Calculated properties

With r²SCAN, we obtain for OsSe2 in Pa-3 a vib. entropy (50 K) of 4.5 J/(mol K), a vib. entropy (100 K) of 21.9 J/(mol K), a vib. entropy (200 K) of 58.5 J/(mol K), a vib. entropy (298 K) of 84.9 J/(mol K), a vib. entropy (600 K) of 135.0 J/(mol K) and a vib. entropy (1000 K) of 172.8 J/(mol K).

With PBEsol+DMFT, we obtain for Al3Mo2 in I4/mmm (+1.2% biaxial strain in the (001) plane) a Sommerfeld parameter γ of 6.405 mJ/(mol K²).

With r²SCAN, we obtain for Mo2V3 in R-3m an energy above the convex hull of 0.0 meV/atom, a cohesion energy of 5.18 eV/atom, an electronic density of states at the Fermi level N(E_F) of 0.81 per eV per atom, an unenhanced Sommerfeld coefficient γ of 9.55 mJ/(mol K²) and a ρ_calc of 8.11 g/cm3.

When CaO4S (anhydrite, Cmcm) is measured, the standard entropy is 107 J/(mol K) (298.15 K). With GGA-PBEsol, we obtain for CaO4S in I41/amd an entropy at 298.15 K of 102.00 J/(mol K).

Calculations on FeGeMnTi in F-43m with r²SCAN yield an energy above the convex hull of 184 meV/atom, a cohesion energy of 4.37 eV/atom, an electronic density of states at the Fermi level N(E_F) of 0.47 per eV per atom, an unenhanced Sommerfeld coefficient γ of 4.44 mJ/(mol K²) and a ρ_calc of 7.03 g/cm3.

With PBEsol+DMFT, we obtain for InTi3 in I4/mmm a Sommerfeld parameter γ of 10.116 mJ/(mol K²).

Calculations on MgPPt5 in P4/mmm with r²SCAN yield a constant-volume heat capacity at 50 K of 58.8 J/(mol K), a constant-volume heat capacity at 100 K of 113.4 J/(mol K), a constant-volume heat capacity at 200 K of 152.6 J/(mol K), a constant-volume heat capacity at 298 K of 163.8 J/(mol K), a constant-volume heat capacity at 600 K of 171.5 J/(mol K) and a constant-volume heat capacity at 1000 K of 173.6 J/(mol K).

Calculations on YIrAsO in P4/nmm with r²SCAN yield an energy above the convex hull of 46 meV/atom, a cohesion energy of 6.25 eV/atom, an electronic density of states at the Fermi level N(E_F) of 0.25 per eV per atom, an unenhanced Sommerfeld coefficient γ of 2.32 mJ/(mol K²), a ρ_calc of 9.45 g/cm3 and an energy of formation including the spin-orbit interaction of -1.995 eV/atom.

Calculations on the CoIr8Rh2 (100) surface in C2/m (13.2 Å film) with PBEsol+DMFT yield a Sommerfeld parameter γ of 42.13 mJ/(mol K²).

With PBEsol+DMFT, we obtain for Al3CuRu4 in P4/mmm a Sommerfeld parameter γ of 24.256 mJ/(mol K²).

With PBEsol+DMFT at 600 K, we obtain for CdCu6O8 in Fm-3m (double counting: following, bands: pbesol, kelvin: 600) a magnetic-ion character at the poorer band edge in DMFT, set to 0 if gapless or if a wide band determines the gap of 0.00 % and an electronic heat capacity coefficient by DMFT of 42.8 mJ/(mol K²).

In the lab, unstrained BCo (Pnma) shows a Sommerfeld coefficient of 0.66 mJ/(mol K²). Calculations on BCo in Pnma (-1.5% biaxial strain in the (010) plane) with PBEsol+DMFT yield a Sommerfeld parameter γ of 0.460 mJ/(mol K²).

With r²SCAN, we obtain for TiW in Amm2 a vib. entropy (50 K) of 4.8 J/(mol K), a vib. entropy (100 K) of 19.2 J/(mol K), a vib. entropy (200 K) of 45.4 J/(mol K), a vib. entropy (298 K) of 63.4 J/(mol K), a vib. entropy (600 K) of 97.2 J/(mol K) and a vib. entropy (1000 K) of 122.4 J/(mol K).

With r2SCAN+rVV10, we obtain for Sb2Se in P-3m1 a vib. entropy (50 K) of 26.1 J/(mol K), a vib. entropy (100 K) of 61.8 J/(mol K), a vib. entropy (200 K) of 108.3 J/(mol K), a vib. entropy (298 K) of 137.1 J/(mol K), a vib. entropy (600 K) of 188.7 J/(mol K) and a vib. entropy (1000 K) of 226.8 J/(mol K).

Calculations on BiSbSr2Zn in Cmc21 with r2SCAN+rVV10 yield a constant-volume heat capacity at 50 K of 66.5 J/(mol K), a constant-volume heat capacity at 100 K of 103.5 J/(mol K), a constant-volume heat capacity at 200 K of 118.5 J/(mol K), a constant-volume heat capacity at 298 K of 122.0 J/(mol K), a constant-volume heat capacity at 600 K of 124.0 J/(mol K) and a constant-volume heat capacity at 1000 K of 124.5 J/(mol K).

Calculations on ZrCo5Zn7 in Imm2 with r²SCAN yield an energy above the convex hull of 21 meV/atom, a cohesion energy of 3.17 eV/atom, an electronic density of states at the Fermi level N(E_F) of 0.47 per eV per atom, an unenhanced Sommerfeld coefficient γ of 14.4 mJ/(mol K²) and a ρ_calc of 8.07 g/cm3.

Calculations on BaGa2As2 in P21/c with r2SCAN+rVV10 yield a constant-volume heat capacity at 50 K of 47.5 J/(mol K), a constant-volume heat capacity at 100 K of 88.0 J/(mol K), a constant-volume heat capacity at 200 K of 113.0 J/(mol K), a constant-volume heat capacity at 298 K of 119.0 J/(mol K), a constant-volume heat capacity at 600 K of 123.5 J/(mol K) and a constant-volume heat capacity at 1000 K of 124.0 J/(mol K).

Calculations on LaLi2NaP2 in P-3m1 with r²SCAN yield a constant-volume heat capacity at 50 K of 26.4 J/(mol K), a constant-volume heat capacity at 100 K of 71.4 J/(mol K), a constant-volume heat capacity at 200 K of 117.6 J/(mol K), a constant-volume heat capacity at 298 K of 133.2 J/(mol K), a constant-volume heat capacity at 600 K of 145.2 J/(mol K) and a constant-volume heat capacity at 1000 K of 148.2 J/(mol K).

With r²SCAN, we obtain for MoRu4Sc3 in R-3m an energy above the convex hull of 0.0 meV/atom, a cohesion energy of 5.87 eV/atom, an electronic density of states at the Fermi level N(E_F) of 0.33 per eV per atom, an unenhanced Sommerfeld coefficient γ of 6.16 mJ/(mol K²) and a ρ_calc of 8.32 g/cm3.

Calculations on CoFe5 in Amm2 with PBEsol+DMFT yield a Sommerfeld parameter γ of 27.258 mJ/(mol K²).

Calculations on Be5Zr in P6/mmm with r²SCAN yield a minimum optical phonon frequency ω_min at the Γ point (imaginary modes negative) of 273.3 cm-1, a mean linear thermal expansivity at 300 K of 8.262 ×10⁻⁶ K⁻¹, a thermodynamic Grüneisen parameter γ_th at 300 K of 1.175, a molar heat capacity at constant pressure and 300 K of 103.38 J/(mol K) and an entropy at 298.15 K of 77.34 J/(mol K).

With r2SCAN+rVV10, we obtain for amorphous HfO2-ZrO2-Al2O3 (molar ratio 71.2:24.1:4.7) (remark: a learned potential made the glass) a S_vib(300 K) of 2.33 k_B per atom and a zero-point energy per atom of 69.5 meV/atom.

With r²SCAN, we obtain for Sr2Al2Si3 in C2/m an energy above the convex hull of 50 meV/atom, a cohesion energy of 3.91 eV/atom, an electronic density of states at the Fermi level N(E_F) of 0.36 per eV per atom, an unenhanced Sommerfeld coefficient γ of 5.88 mJ/(mol K²) and a ρ_calc of 3.03 g/cm3.

Calculations on C2FeY2 in C2/m (+3% biaxial strain in the (001) plane, other dimensions held) with PBEsol+DMFT yield a Sommerfeld parameter γ of 22.085 mJ/(mol K²).

Calculations on AlNi6Ti in P4/mmm with r²SCAN yield an energy above the convex hull of 0.0 meV/atom, a cohesion energy of 4.98 eV/atom, an electronic density of states at the Fermi level N(E_F) of 0.57 per eV per atom, an unenhanced Sommerfeld coefficient γ of 10.80 mJ/(mol K²) and a ρ_calc of 7.95 g/cm3.

As measured, Cs2O (R-3m) has a standard entropy of 146.9 J/(mol K) (298.15 K, evaluated compilation). With r2SCAN+rVV10, we obtain for anti-CdCl2-type Cs2O in R-3m a vib. entropy (50 K) of 33.6 J/(mol K), a vib. entropy (100 K) of 68.4 J/(mol K), a vib. entropy (200 K) of 113.1 J/(mol K), a vib. entropy (298 K) of 141.6 J/(mol K), a vib. entropy (600 K) of 192.9 J/(mol K) and a vib. entropy (1000 K) of 231.0 J/(mol K).

Calculations on amorphous Al82La18 oxide with r2SCAN+rVV10 (remark: a learned potential made the glass) yield a S_vib(300 K) of 1.88 k_B per atom and a zero-point energy per atom of 83.9 meV/atom.

With r²SCAN, we obtain for LaIrO3 in Pnma a vib. entropy (50 K) of 9.5 J/(mol K), a vib. entropy (100 K) of 32.5 J/(mol K), a vib. entropy (200 K) of 77.5 J/(mol K), a vib. entropy (298 K) of 114.5 J/(mol K), a vib. entropy (600 K) of 192.0 J/(mol K) and a vib. entropy (1000 K) of 253.0 J/(mol K).

Calculations on CuV7 in I4/mmm with PBEsol+DMFT yield a Sommerfeld parameter γ of 32.616 mJ/(mol K²).

Calculations on AgAl4Pd3Y2 in P-4m2 with r²SCAN yield an energy above the convex hull of 65 meV/atom, a cohesion energy of 4.54 eV/atom, an electronic density of states at the Fermi level N(E_F) of 0.64 per eV per atom, an unenhanced Sommerfeld coefficient γ of 15.0 mJ/(mol K²) and a ρ_calc of 6.32 g/cm3.

With PBEsol+DMFT, we obtain for Cu2LuO4 in I41/a (-1% uniaxial strain along [001]) a Sommerfeld parameter γ of 21.707 mJ/(mol K²).

Calculations on IrMg3Sn3 in P63/mmc with r²SCAN yield an energy above the convex hull of 94 meV/atom, a cohesion energy of 3.37 eV/atom, an electronic density of states at the Fermi level N(E_F) of 0.25 per eV per atom, an unenhanced Sommerfeld coefficient γ of 4.06 mJ/(mol K²), a ρ_calc of 6.91 g/cm3 and an energy of formation including the spin-orbit interaction of -0.214 eV/atom.